Calculated properties

With GGA-PBEsol, we obtain for the (110) facet of fcc elemental ruthenium (d_slab = 8.0 Å) a calculated electronic band gap of 0.00 eV. In experiments on bulk Ru (P63/mmc), the band gap is 0 eV (a metal, no gap).